Within HSE06, tetradymite (Bi2Te2S) in R-3m (+3.6% shear strain between [11-20] and [0001]) is found to have a theoretical min. direct gap of 0.727 eV. Measurements on unstrained Bi2Te2S (R-3m) find a band gap of 0.22 eV (polycrystal, from the Seebeck coefficient against temperature).